The first ionization energy of the gold atom is 890 kJ/mol.

The measured first ionization energy of potassium is 419 kJ/mol.

The measured first ionization energy of xenon is 1170 kJ/mol.

In the gas phase, iodine has a first ionization energy of 1008 kJ/mol as a free atom.

The first ionization energy of the hydrogen atom is 1312 kJ/mol.

In the gas phase, phosphorus has a first ionization energy of 1012 kJ/mol as a free atom.

The measured first ionization energy of osmium is 814 kJ/mol.

In the gas phase, antimony has a first ionization energy of 831 kJ/mol as a free atom.

The first ionization energy of thallium is 589 kJ/mol.

For germanium, the first ionization energy is 762 kJ/mol.